Computed values

alpha-Si3N4 in P31c was studied in PBEsol, where its ΔHf equals -1.17 eV atom⁻¹. As measured, Si3N4 (P31c) has a formation enthalpy of -828.7 kJ/mol (powder, 298.15 K, fluorine combustion calorimetry). Within PBEsol, CaAgTeF in P4/nmm is found to have a ΔHf of -1.89 eV atom⁻¹. Within PBE, La2In2I in P63/mmc is found to have a ΔHf of -0.75 eV atom⁻¹. ZrNbGaC in P-6m2 was studied in r2SCAN, where its ΔHf equals -0.72 eV atom⁻¹. Within PBEsol, SrMgSi in P-6m2 is found to have a ΔHf of -0.26 eV atom⁻¹. Within HSE06, Cs5BiSnTe3 in P1 is found to have a ΔHf of -0.81 eV atom⁻¹. Within r2SCAN+rVV10, Cs2PdSe2 in Cmc21 is found to have a ΔHf of -1.04 eV atom⁻¹. Within r2SCAN, CoAlSi2 in I-4m2 is found to have a ΔHf of -0.25 eV atom⁻¹. Within PET-OMat-S (machine-learned potential), CaAu5 in F-43m is found to have a ΔHf of -0.43 eV atom⁻¹. Within r2SCAN, TlC4F in P1 is found to have a ΔHf of -0.60 eV atom⁻¹. MoTiN2 in P-6m2 was studied in PBE (remark: doubtful: it includes the strain energy of another functional's geometry), where its ΔHf equals -0.97 eV atom⁻¹. famatinite (Cu3SbS4) was studied in optB88-vdW (remark: doubtful: it includes the strain energy of another functional's geometry), where its ΔHf equals -0.34 eV atom⁻¹. When Cu3SbS4 (I-42m) is measured, the formation enthalpy is -248 kJ/mol (powder, 298 K, EMF).